Calculated properties

r²SCAN gives LaAuZnGa2 (I-4m2) an unscreened Drude plasma energy of 5.53 eV, a lowest of the three principal unscreened plasma energies of 5.25 eV, a lowest bulk plasmon energy of 13.18 eV, a solar-weighted absorptance of an optically thick sample of 41 %, a light transmittance τ_v of a 10 nm layer of 25 % and a hyperbolic bandwidth of 0.00 eV.
r²SCAN gives Sc3Ti2TaN6 (C2/m, monoclinic) an unscreened Drude plasma energy of 5.72 eV, a lowest of the three principal unscreened plasma energies of 5.31 eV, a lowest bulk plasmon energy of 13.96 eV, a LSPR quality factor −ε′/ε″ (λ = 633 nm) of 1.6, a solar-weighted absorptance of an optically thick sample of 35 % and a light transmittance τ_v of a 10 nm layer of 70 %.
r2SCAN+rVV10 predicts that La4BiSe3 (Pmmm, orthorhombic) has an unscreened Drude plasma energy of 4.03 eV, a lowest of the three principal unscreened plasma energies of 3.14 eV, a lowest bulk plasmon energy of 10.98 eV, a solar-weighted absorptance of an optically thick sample of 57 %, a light transmittance τ_v of a 10 nm layer of 61 % and a hyperbolic bandwidth of 0.00 eV.
r²SCAN gives Ca5Ag4Au (P4/mmm, tetragonal) an unscreened Drude plasma energy of 6.18 eV, a lowest bulk plasmon energy of 10.26 eV, a LSPR quality factor −ε′/ε″ (λ = 633 nm) of 1.1, a solar-weighted absorptance of an optically thick sample of 29 %, a light transmittance τ_v of a 10 nm layer of 52 % and a hyperbolic bandwidth of 0.00 eV.
r²SCAN gives MgRuSi (P4/nmm, tetragonal) an unscreened Drude plasma energy of 3.37 eV, a lowest of the three principal unscreened plasma energies of 2.03 eV, a lowest bulk plasmon energy of 19.63 eV, a solar-weighted absorptance of an optically thick sample of 49 %, a light transmittance τ_v of a 10 nm layer of 28 % and a hyperbolic bandwidth of 0.05 eV.
r²SCAN predicts that Ti4Ir5Zn (P4/mmm) has an unscreened Drude plasma energy of 3.91 eV, a lowest of the three principal unscreened plasma energies of 2.33 eV, a lowest bulk plasmon energy of 13.46 eV, a solar-weighted absorptance of an optically thick sample of 43 %, a light transmittance τ_v of a 10 nm layer of 17 % and a hyperbolic bandwidth of 0.00 eV.
r²SCAN predicts that ZrNb2Mo (Immm, orthorhombic) has an unscreened Drude plasma energy of 6.12 eV, a lowest of the three principal unscreened plasma energies of 5.60 eV, a lowest bulk plasmon energy of 10.68 eV, a LSPR quality factor −ε′/ε″ (λ = 633 nm) of 0.15, a solar-weighted absorptance of an optically thick sample of 35 % and a light transmittance τ_v of a 10 nm layer of 19 %.
r²SCAN predicts that ScMg14Zn (P4/mmm, tetragonal) has an unscreened Drude plasma energy of 4.17 eV, a lowest of the three principal unscreened plasma energies of 3.93 eV, a lowest bulk plasmon energy of 11.15 eV, a LSPR quality factor −ε′/ε″ (λ = 633 nm) of 1.9, a solar-weighted absorptance of an optically thick sample of 16 % and a light transmittance τ_v of a 10 nm layer of 22 %.
r²SCAN predicts that SrAu6Si2 (P4/mmm, tetragonal) has an unscreened Drude plasma energy of 5.31 eV, a lowest of the three principal unscreened plasma energies of 4.25 eV, a lowest bulk plasmon energy of 11.85 eV, a LSPR quality factor −ε′/ε″ (λ = 633 nm) of 0.40, a solar-weighted absorptance of an optically thick sample of 36 % and a light transmittance τ_v of a 10 nm layer of 26 %.
r²SCAN predicts that MnCo5 (Cmmm, orthorhombic) has an unscreened Drude plasma energy of 6.21 eV, a lowest of the three principal unscreened plasma energies of 5.67 eV, a lowest bulk plasmon energy of 12.00 eV, a LSPR quality factor −ε′/ε″ (λ = 633 nm) of 0.36, a solar-weighted absorptance of an optically thick sample of 34 % and a light transmittance τ_v of a 10 nm layer of 21 %.
r²SCAN gives NbRh2Pt6 (P42/mnm) an unscreened Drude plasma energy of 4.97 eV, a lowest of the three principal unscreened plasma energies of 4.82 eV, a LSPR quality factor −ε′/ε″ (λ = 633 nm) of 0.23, a solar-weighted absorptance of an optically thick sample of 29 %, a light transmittance τ_v of a 10 nm layer of 12 % and a hyperbolic bandwidth of 0.00 eV.
r²SCAN predicts that La2Y2Rh3 (I213, cubic) has an unscreened Drude plasma energy of 2.34 eV, a lowest bulk plasmon energy of 10.89 eV, a solar-weighted absorptance of an optically thick sample of 44 %, a light transmittance τ_v of a 10 nm layer of 20 % and a ⟨ε_2^inter⟩ (800–2500 nm) of 36.
r2SCAN+rVV10 predicts that TaNiTe5 (Cmcm) has an unscreened Drude plasma energy of 3.00 eV, a lowest of the three principal unscreened plasma energies of 1.36 eV, a lowest bulk plasmon energy of 18.42 eV, a solar-weighted absorptance of an optically thick sample of 51 %, a light transmittance τ_v of a 10 nm layer of 37 % and a hyperbolic bandwidth of 0.00 eV. When it is measured, the plasma energy is 2.6 eV (single crystal, along c, Drude-Lorentz fit to polarized infrared reflectance).
r²SCAN predicts that Zr3Ge2 (P4/mbm, tetragonal) has an unscreened Drude plasma energy of 3.40 eV, a lowest of the three principal unscreened plasma energies of 3.24 eV, a lowest bulk plasmon energy of 17.88 eV, a solar-weighted absorptance of an optically thick sample of 48 %, a light transmittance τ_v of a 10 nm layer of 26 % and a hyperbolic bandwidth of 0.00 eV.
r²SCAN gives Pd2AgAl (P4/mmm) an unscreened Drude plasma energy of 6.93 eV, a lowest of the three principal unscreened plasma energies of 6.36 eV, a LSPR quality factor −ε′/ε″ (λ = 633 nm) of 1.0, a solar-weighted absorptance of an optically thick sample of 30 %, a light transmittance τ_v of a 10 nm layer of 39 % and a hyperbolic bandwidth of 0.00 eV.
r2SCAN+rVV10 predicts that Ba10As4O3 (I4/mmm) has an unscreened Drude plasma energy of 2.19 eV, a lowest of the three principal unscreened plasma energies of 1.16 eV, a lowest bulk plasmon energy of 1.25 eV, a photon-energy span of the clear window above the plasmon of 0.00 eV, a solar-weighted absorptance of an optically thick sample of 68 % and a light transmittance τ_v of a 10 nm layer of 61 %.
r²SCAN gives Sc2Pt2GaAl3 (Cm) an unscreened Drude plasma energy of 4.03 eV, a lowest of the three principal unscreened plasma energies of 3.02 eV, a lowest bulk plasmon energy of 15.94 eV, a LSPR quality factor −ε′/ε″ (λ = 633 nm) of 0.14, a solar-weighted absorptance of an optically thick sample of 44 % and a light transmittance τ_v of a 10 nm layer of 25 %.
r²SCAN gives Cu3Au-type Pt3Pb an unscreened Drude plasma energy of 2.15 eV, a lowest bulk plasmon energy of 21.84 eV, a solar-weighted absorptance of an optically thick sample of 42 %, a light transmittance τ_v of a 10 nm layer of 7 % and a ⟨ε_2^inter⟩ (800–2500 nm) of 21.
r²SCAN gives V2Mo3 (R-3m, rhombohedral) an unscreened Drude plasma energy of 6.31 eV, a lowest of the three principal unscreened plasma energies of 5.97 eV, a lowest bulk plasmon energy of 11.13 eV, a LSPR quality factor −ε′/ε″ (λ = 633 nm) of 0.06, a solar-weighted absorptance of an optically thick sample of 34 % and a light transmittance τ_v of a 10 nm layer of 14 %.
r²SCAN predicts that Hf4AlC2N (P63/mmc, hexagonal) has an unscreened Drude plasma energy of 3.71 eV, a lowest of the three principal unscreened plasma energies of 2.96 eV, a lowest bulk plasmon energy of 18.21 eV, a solar-weighted absorptance of an optically thick sample of 50 %, a light transmittance τ_v of a 10 nm layer of 24 % and a hyperbolic bandwidth of 0.00 eV.
r²SCAN gives AgAu2 (I41/amd, tetragonal) an unscreened Drude plasma energy of 8.02 eV, a lowest of the three principal unscreened plasma energies of 7.91 eV, a LSPR quality factor −ε′/ε″ (λ = 633 nm) of 6.7, a solar-weighted absorptance of an optically thick sample of 18 %, a light transmittance τ_v of a 10 nm layer of 64 % and a hyperbolic bandwidth of 0.00 eV.
r²SCAN predicts that Y2ScMgN (P4/mmm, tetragonal) has an unscreened Drude plasma energy of 2.45 eV, a lowest of the three principal unscreened plasma energies of 2.39 eV, a solar-weighted absorptance of an optically thick sample of 54 %, a light transmittance τ_v of a 10 nm layer of 31 % and a hyperbolic bandwidth of 0.00 eV.
r²SCAN gives La3Ir2In3 (C2/m, monoclinic) an unscreened Drude plasma energy of 3.09 eV, a lowest of the three principal unscreened plasma energies of 2.74 eV, a lowest bulk plasmon energy of 12.05 eV, a LSPR quality factor −ε′/ε″ (λ = 633 nm) of 0.04, a solar-weighted absorptance of an optically thick sample of 45 % and a light transmittance τ_v of a 10 nm layer of 26 %.
r²SCAN predicts that Mg2Ag3Zn2 (C2/m, monoclinic) has an unscreened Drude plasma energy of 7.30 eV, a lowest of the three principal unscreened plasma energies of 6.38 eV, a lowest bulk plasmon energy of 10.16 eV, a LSPR quality factor −ε′/ε″ (λ = 633 nm) of 0.53, a solar-weighted absorptance of an optically thick sample of 23 % and a light transmittance τ_v of a 10 nm layer of 20 %.